Simulation summary

According to r²SCAN, MgRh2Zn3 (space group P21/m) has a K0 of 137 GPa.
At the r²SCAN level, NbNi2Sn (space group P63/mmc) shows a K0 of 186 GPa.
According to r²SCAN, O2Rb5RhSe (space group P4/mmm) has a K0 of 23 GPa.
At the r2SCAN+U level, CaFeLaO6Sb (space group P1) shows a K0 of 147 GPa.
At the HSE level, AgBa5Zn4 (space group P4/mmm) shows a K0 of 20 GPa.
At the r²SCAN level, BaGe3Zn (space group I4mm) shows a K0 of 58 GPa.
At the r²SCAN level, Au3MnPd4 (space group I4/mmm) shows a K0 of 162 GPa.
According to MS2, cubic scandia has a K0 of 180 GPa. In the lab, Sc2O3 (Ia-3) shows a bulk modulus of 189 GPa (powder, equation of state).
At the r²SCAN level, Pt4Si4Y3 (space group Immm) shows a K0 of 136 GPa.
According to r2SCAN+D4, zircon (ZrSiO4) has a K0 of 229 GPa. Experimentally, ZrSiO4 (I41/amd) has a bulk modulus of 227.9 GPa (zircon, single crystal, 298 K, adiabatic, nonmetamict).
According to r²SCAN, As2Na3O14Sb3 (space group P21/c) has a K0 of 94 GPa.
According to GGA-PBEsol, magnesium molybdate (MgMoO4) (space group Cmcm) has a K0 of 60 GPa.
At the GGA-PBEsol level, GaLaNi (space group P-6m2) shows a K0 of 81 GPa.
According to r2SCAN+rVV10, monoclinic GaTe (space group C2/m) has a K0 of 24 GPa. When it is measured, the bulk modulus is 36.1 GPa (high-pressure diffraction).
At the r²SCAN level, YSc2In9 (space group P4/mmm) shows a K0 of 63 GPa.
According to r²SCAN, Zr3TaAl2C2 (space group P3m1) has a K0 of 147 GPa.
At the r²SCAN level, AlBiO6Pt (space group P-31c) shows a K0 of 159 GPa.
At the r²SCAN level, Ba3CrO6 (space group Cmc21) shows a K0 of 37 GPa.
At the r2SCAN+rVV10 level, C5H6N2S (space group C2/c) shows a K0 of 14 GPa.
At the GGA-PBEsol level, Mo5NbPt2 (space group P-4m2) shows a K0 of 276 GPa.
At the r²SCAN level, TaNb2Se4 (space group C2/m) shows a K0 of 94 GPa.
At the r²SCAN level, Fe2TaGa (space group Fm-3m) shows a K0 of 160 GPa.
According to r2SCAN+D4, rhombohedral bismuth has a K0 of 32 GPa. Measurements on Bi (R-3m) find a bulk modulus of 33 GPa (298 K).
According to r2SCAN+U, AsCrO5Zn (space group Pnma) has a K0 of 75 GPa.